First-principles data

Calculations on Zn2GeSiP4 in I-4 with r²SCAN yield a calculated min. direct gap of 1.66 eV.
Calculations on Cs5InBr6 in C2/m with HSE yield a calculated min. direct gap of 4.53 eV and a calculated energy gap including spin-orbit interaction of 4.48 eV.
Experimentally, BaAu2S2 (I41/amd) has an optical gap of 2.49 eV (at an unstated temperature) and a band gap of 2.49 eV. Calculations on BaAu2S2 in I41/amd with HSE yield a calculated min. direct gap of 2.49 eV, a calculated energy gap including spin-orbit interaction of 2.35 eV and a calculated minimum vertical band gap in the presence of SOC of 2.42 eV.
Calculations on MoTiNa2O6 in C2 with HSE yield a calculated min. direct gap of 4.18 eV.
Calculations on TaTiAlN4 in P2/m with r²SCAN yield a calculated min. direct gap of 0.11 eV.
Calculations on UPm2Sr3P6 in C2/m with HSE (remark: 4f levels left out) yield a calculated min. direct gap of 1.27 eV, a calculated energy gap including spin-orbit interaction of 1.13 eV and a calculated minimum vertical band gap in the presence of SOC of 1.15 eV.
Calculations on PtLa2Na2O6 in C2 with HSE yield a calculated min. direct gap of 3.84 eV.
In the lab, V2Ni3O8 (Cmce) shows a band gap of 2.35 eV (Kagome staircase, commensurate antiferromagnetic state, single crystal, 1.6 K, optical absorption). With B3LYP, we obtain for V2Ni3O8 in Cmce a calculated min. direct gap of 4.20 eV.
With HSE06+D3, we obtain for TaCu3TeSe2S in Cm a calculated min. direct gap of 2.73 eV, a calculated energy gap including spin-orbit interaction of 2.04 eV, a crystallographic density Dx of 6.53 g/cm3 and an energy above the convex hull of competing phases of 47 meV atom⁻¹.
Calculations on Ru2BaO6 in P-31m with HSE yield a calculated min. direct gap of 2.28 eV and a calculated energy gap including spin-orbit interaction of 2.24 eV.
With HSE, we obtain for SiSe in Cmc21 a calculated min. direct gap of 1.14 eV.
Calculations on SnFeF4 in C2/c with r²SCAN+U yield a calculated min. direct gap of 1.97 eV and a calculated energy gap including spin-orbit interaction of 1.95 eV.
Calculations on AsS5Cl in P1 with r²SCAN+rVV10 yield a calculated min. direct gap of 2.39 eV.
With HSE, we obtain for AcTeF in P-6m2 a calculated min. direct gap of 1.76 eV, a calculated energy gap including spin-orbit interaction of 1.43 eV and a calculated minimum vertical band gap in the presence of SOC of 1.43 eV.
Calculations on YLuS3 in Cmcm with HSE yield a calculated min. direct gap of 2.02 eV and a calculated energy gap including spin-orbit interaction of 1.57 eV.
Calculations on Ga4InTe7 in Pmn21 with HSE yield a calculated min. direct gap of 0.57 eV.
With r²SCAN, we obtain for Sc6MgSiO12 in R-3 a calculated min. direct gap of 5.09 eV.
With HSE, we obtain for SnTl2K2Br6 in C2/m a calculated min. direct gap of 3.22 eV, a calculated energy gap including spin-orbit interaction of 2.91 eV and a calculated minimum vertical band gap in the presence of SOC of 2.99 eV.
Calculations on Al3ZnO5 in P6322 with r²SCAN yield a calculated min. direct gap of 3.94 eV.
Calculations on Be2K4Cs2O5 in C2/m with r²SCAN yield a calculated min. direct gap of 3.30 eV.
Calculations on SiNCl in Pca21 with HSE yield a calculated min. direct gap of 7.07 eV and a calculated energy gap including spin-orbit interaction of 6.96 eV.
As measured, GaAgSe2 (I-42d) has a band gap of 1.83 eV and a band gap of 1.7 eV (optical absorption edge). With HSE, we obtain for chalcopyrite GaAgSe2 a calculated min. direct gap of 1.44 eV and a calculated energy gap including spin-orbit interaction of 1.40 eV.
With HSE, we obtain for Ba3GeO5 in I4/mcm a calculated min. direct gap of 4.55 eV and a calculated energy gap including spin-orbit interaction of 4.53 eV.
With HSE, we obtain for Y2PbO4 in Fd-3m a calculated min. direct gap of 4.12 eV, a calculated energy gap including spin-orbit interaction of 3.55 eV and a calculated minimum vertical band gap in the presence of SOC of 3.75 eV.
With G0W0@r²SCAN, plus r²SCAN's shift by spin-orbit coupling, we obtain for Cs2Ba3(P2O7)2 in P212121 (on the r2SCAN structure) a calculated min. direct gap of 8.02 eV.
With r²SCAN+D4, we obtain for cubic TiBr4 a calculated min. direct gap of 3.01 eV.
When K2PdC2 (P-3m1) is measured, the smallest direct gap is 2.55 eV (powder, diffuse reflectance) and the optical gap is 2.55 eV (at the absorption edge's inflection point, at an unstated temperature, by diffuse reflectance, on a powder). With HSE, we obtain for K2PdC2 in P-3m1 a calculated min. direct gap of 2.30 eV and a calculated energy gap including spin-orbit interaction of 2.19 eV.
With HSE, we obtain for LiGeTaO5 in C2/c a calculated min. direct gap of 5.50 eV, a calculated energy gap including spin-orbit interaction of 5.45 eV and a calculated minimum vertical band gap in the presence of SOC of 5.45 eV.
Calculations on AuBiO3 in Pbcm with HSE yield a calculated min. direct gap of 2.22 eV, a calculated energy gap including spin-orbit interaction of 1.82 eV and a calculated minimum vertical band gap in the presence of SOC of 2.17 eV.
Calculations on C12H14BiBr5N2 in P21/c with HSE yield a calculated min. direct gap of 2.21 eV, a calculated energy gap including spin-orbit interaction of 1.78 eV and a calculated minimum vertical band gap in the presence of SOC of 1.78 eV.
Calculations on U2LiCs3Se6 in C2/m with HSE yield a calculated min. direct gap of 2.13 eV.
Experiment gives SrO (cubic, Fm-3m) a density of 4.99 g/cm³ (single crystal, 300 K). Experiment gives SrO (phase not stated) a smallest direct gap of 5.79 eV (2 K, at X). With r²SCANh, we obtain for SrO in P4/nmm a calculated min. direct gap of 4.78 eV, a crystallographic density Dx of 5.19 g/cm3 and an energy above the convex hull of competing phases of 292 meV atom⁻¹.